{"compound": "monoclinic BaN₁₀Si₇", "space_group": "#7", "method": "r2SCAN meta-GGA", "constant-volume heat capacity at 50 K [J/(mol K)]": 27, "constant-volume heat capacity at 100 K [J/(mol K)]": 74, "constant-volume heat capacity at 200 K [J/(mol K)]": 175, "constant-volume heat capacity at 298 K [J/(mol K)]": 252, "constant-volume heat capacity at 600 K [J/(mol K)]": 373, "constant-volume heat capacity at 1000 K [J/(mol K)]": 418}
{"compound": "tetragonal H₂Li₂Pd", "space_group": "#139", "method": "r2SCAN meta-GGA", "constant-volume heat capacity at 50 K [J/(mol K)]": 14.0, "constant-volume heat capacity at 100 K [J/(mol K)]": 33.0, "constant-volume heat capacity at 200 K [J/(mol K)]": 65.0, "constant-volume heat capacity at 298 K [J/(mol K)]": 83.0, "constant-volume heat capacity at 600 K [J/(mol K)]": 105.0, "constant-volume heat capacity at 1000 K [J/(mol K)]": 115.5}
{"compound": "In2AlN3", "space_group": "Cmc21", "method": "r2SCAN meta-GGA", "constant-volume heat capacity at 50 K [J/(mol K)]": 18.0, "constant-volume heat capacity at 100 K [J/(mol K)]": 43.2, "constant-volume heat capacity at 200 K [J/(mol K)]": 82.2, "constant-volume heat capacity at 298 K [J/(mol K)]": 108.0, "constant-volume heat capacity at 600 K [J/(mol K)]": 136.2, "constant-volume heat capacity at 1000 K [J/(mol K)]": 144.6}
{"compound": "tetragonal GaPt₂SbTi₂", "space_group": "#122", "method": "r2SCAN meta-GGA", "constant-volume heat capacity at 50 K [J/(mol K)]": 37.8, "constant-volume heat capacity at 100 K [J/(mol K)]": 90.6, "constant-volume heat capacity at 200 K [J/(mol K)]": 129.6, "constant-volume heat capacity at 298 K [J/(mol K)]": 139.8, "constant-volume heat capacity at 600 K [J/(mol K)]": 147.0, "constant-volume heat capacity at 1000 K [J/(mol K)]": 148.8}
{"compound": "rhombohedral AgSb₂Se₃Te", "space_group": "#166", "method": "r2SCAN+rVV10", "constant-volume heat capacity at 50 K [J/(mol K)]": 94.5, "constant-volume heat capacity at 100 K [J/(mol K)]": 142.8, "constant-volume heat capacity at 200 K [J/(mol K)]": 165.2, "constant-volume heat capacity at 298 K [J/(mol K)]": 170.1, "constant-volume heat capacity at 600 K [J/(mol K)]": 173.6, "constant-volume heat capacity at 1000 K [J/(mol K)]": 174.3}
{"compound": "In(NO3)3", "space_group": "Cc", "method": "r2SCAN meta-GGA", "constant-volume heat capacity at 50 K [J/(mol K)]": 57, "constant-volume heat capacity at 100 K [J/(mol K)]": 114, "constant-volume heat capacity at 200 K [J/(mol K)]": 164, "constant-volume heat capacity at 298 K [J/(mol K)]": 198, "constant-volume heat capacity at 600 K [J/(mol K)]": 264, "constant-volume heat capacity at 1000 K [J/(mol K)]": 298}
{"compound": "trigonal Ca₂O₃Sr", "space_group": "#164", "method": "r2SCAN meta-GGA", "constant-volume heat capacity at 50 K [J/(mol K)]": 15.0, "constant-volume heat capacity at 100 K [J/(mol K)]": 57.0, "constant-volume heat capacity at 200 K [J/(mol K)]": 109.8, "constant-volume heat capacity at 298 K [J/(mol K)]": 129.0, "constant-volume heat capacity at 600 K [J/(mol K)]": 144.0, "constant-volume heat capacity at 1000 K [J/(mol K)]": 147.6}
{"compound": "CuC4ONH7Cl", "space_group": "C2/m", "method": "r2SCAN+rVV10", "constant-volume heat capacity at 50 K [J/(mol K)]": 42, "constant-volume heat capacity at 100 K [J/(mol K)]": 80, "constant-volume heat capacity at 200 K [J/(mol K)]": 128, "constant-volume heat capacity at 298 K [J/(mol K)]": 159, "constant-volume heat capacity at 600 K [J/(mol K)]": 236, "constant-volume heat capacity at 1000 K [J/(mol K)]": 291}
{"compound": "NaEuCu2F8", "space_group": "I422", "method": "r2SCAN meta-GGA", "constant-volume heat capacity at 50 K [J/(mol K)]": 53, "constant-volume heat capacity at 100 K [J/(mol K)]": 133, "constant-volume heat capacity at 200 K [J/(mol K)]": 223, "constant-volume heat capacity at 298 K [J/(mol K)]": 258, "constant-volume heat capacity at 600 K [J/(mol K)]": 288, "constant-volume heat capacity at 1000 K [J/(mol K)]": 295}
{"compound": "monoclinic C₄H₆CoO₆", "space_group": "#14", "method": "r2SCAN+U+rVV10", "constant-volume heat capacity at 50 K [J/(mol K)]": 34, "constant-volume heat capacity at 100 K [J/(mol K)]": 83, "constant-volume heat capacity at 200 K [J/(mol K)]": 143, "constant-volume heat capacity at 298 K [J/(mol K)]": 187, "constant-volume heat capacity at 600 K [J/(mol K)]": 282, "constant-volume heat capacity at 1000 K [J/(mol K)]": 343}
{"compound": "BiCuO3", "space_group": "Pnma", "method": "r2SCAN meta-GGA", "constant-volume heat capacity at 50 K [J/(mol K)]": 22.0, "constant-volume heat capacity at 100 K [J/(mol K)]": 46.5, "constant-volume heat capacity at 200 K [J/(mol K)]": 78.5, "constant-volume heat capacity at 298 K [J/(mol K)]": 97.0, "constant-volume heat capacity at 600 K [J/(mol K)]": 116.0, "constant-volume heat capacity at 1000 K [J/(mol K)]": 121.5}
{"compound": "Ba2OBr2", "space_group": "Ibam", "method": "r2SCAN+rVV10", "constant-volume heat capacity at 50 K [J/(mol K)]": 62.5, "constant-volume heat capacity at 100 K [J/(mol K)]": 92.5, "constant-volume heat capacity at 200 K [J/(mol K)]": 112.0, "constant-volume heat capacity at 298 K [J/(mol K)]": 118.5, "constant-volume heat capacity at 600 K [J/(mol K)]": 123.0, "constant-volume heat capacity at 1000 K [J/(mol K)]": 124.0}
{"compound": "monoclinic BaS₂", "space_group": "#15", "method": "r2SCAN+rVV10", "constant-volume heat capacity at 50 K [J/(mol K)]": 26.7, "constant-volume heat capacity at 100 K [J/(mol K)]": 49.8, "constant-volume heat capacity at 200 K [J/(mol K)]": 64.8, "constant-volume heat capacity at 298 K [J/(mol K)]": 69.6, "constant-volume heat capacity at 600 K [J/(mol K)]": 73.5, "constant-volume heat capacity at 1000 K [J/(mol K)]": 74.4}
{"compound": "Pb2MoO5", "space_group": "C2/m", "method": "r2SCAN meta-GGA", "constant-volume heat capacity at 50 K [J/(mol K)]": 62.4, "constant-volume heat capacity at 100 K [J/(mol K)]": 100.0, "constant-volume heat capacity at 200 K [J/(mol K)]": 140.8, "constant-volume heat capacity at 298 K [J/(mol K)]": 161.6, "constant-volume heat capacity at 600 K [J/(mol K)]": 186.4, "constant-volume heat capacity at 1000 K [J/(mol K)]": 194.4, "experiment": "heat capacity 172 J/(mol K) (powder, 298.15 K, thermal relaxation calorimetry)"}
{"compound": "rhombohedral AlBiCdTe", "space_group": "#160", "method": "r2SCAN+rVV10", "constant-volume heat capacity at 50 K [J/(mol K)]": 46.0, "constant-volume heat capacity at 100 K [J/(mol K)]": 71.6, "constant-volume heat capacity at 200 K [J/(mol K)]": 89.6, "constant-volume heat capacity at 298 K [J/(mol K)]": 94.8, "constant-volume heat capacity at 600 K [J/(mol K)]": 98.4, "constant-volume heat capacity at 1000 K [J/(mol K)]": 99.2}
{"compound": "rhombohedral B₂NiO₆Sn", "space_group": "#148", "method": "r2SCAN+U", "constant-volume heat capacity at 50 K [J/(mol K)]": 13, "constant-volume heat capacity at 100 K [J/(mol K)]": 51, "constant-volume heat capacity at 200 K [J/(mol K)]": 114, "constant-volume heat capacity at 298 K [J/(mol K)]": 153, "constant-volume heat capacity at 600 K [J/(mol K)]": 210, "constant-volume heat capacity at 1000 K [J/(mol K)]": 233}